{"compound": "orthorhombic Ir1 Mo1 Nb2 O8", "space_group": "Imm2, No. 44", "method": "r2SCAN+SOC", "maximum site-projected spin moment [μ_B]": 0.807, "largest orbital moment magnitude on any atom [μ_B]": 0.018}
{"compound": "orthorhombic B2 Cr1", "space_group": "Cmmm, No. 65", "system": "FM configuration", "measured": "B2 Cr1 (hexagonal C32 (AlB2-type), P6/mmm): ordered moment = 0.5 μB (single crystal, for Cr, neutron scattering)", "method": "r2SCAN meta-GGA", "maximum site-projected spin moment [μ_B]": 2.024}
{"compound": "La1 Si2 Sr1 Zn2", "system": "(11-20)-oriented slab, ca. 8 Å thick, in the ordered crystal's own setting, outermost La sites occupied by Gd", "method": "HSE06 hybrid DFT", "maximum site-projected spin moment [μ_B]": 7.103}
{"compound": "monoclinic H8 Ni3 O12 P2", "space_group": "P2₁/c, No. 14", "method": "TPSSh", "maximum site-projected spin moment [μ_B]": 1.720}